Computed values

When K2MgO6Se2 (R-3m, #166) is calculated with r²SCAN, the density is 3.62 g/cm³ and the cohesive energy is 4.04 eV/atom.
We ran r2SCAN+rVV10 on Cs2FNbO3 (Cmc21, #36) and found that its calculated least direct gap is 2.83 eV.
When InSb (indium(III) antimonide) (Immm, #71) is calculated with r²SCAN, the volume is 27 Å³/atom. Experimentally, InSb (F-43m) has a volume of 33.85 Å³/atom (diffraction).
We ran PBE on BeBr3Li (Cmc21, #36) and found that its density is 3.18 g/cm³, its energy above competing phases is 38 meV/atom and its cohesive energy is 3.11 eV/atom.
When C15 Au2Na is calculated with PBEsol, the bulk modulus is 88 GPa.
When Cl6IrK3 (P-31c, #163) is calculated with r²SCAN, the energy of formation is -1.6 eV/atom. As measured, Cl6IrK3 (phase not stated) has a formation enthalpy of -1565 kJ/mol.
When MoP3TaW (P3m1, #156) is calculated with SevenNet-0 (machine-learned potential), the lowest optical phonon at the zone centre (negative if imaginary) is 82.10 cm⁻¹.
We ran r2SCAN+rVV10 on chalcopyrite lithium indium ditelluride (remark: without LO-TO splitting) and found that its top optical phonon is 331 cm-1.
When SrSi2 (strontium disilicide) (R-3m, #166) is calculated with r²SCAN, the net moment is 0.0 μB/atom.
We ran PBEsol on rock-salt ZrC (Fm-3m) (at 3 GPa) (remark: without LO-TO splitting) and found that its top optical phonon is 453 cm-1. Experiment gives ZrC (Fm-3m) at ambient pressure a zone-centre TO phonon of 13 THz (zone-centre optical mode, TO and LO not distinguished).
We ran HSE06 on α-bismuth tetratitanate and found that its calculated least direct gap is 3.95 eV.
We ran r²SCAN on OsV (Pm-3m, #221) and found that its volume is 14 Å³/atom.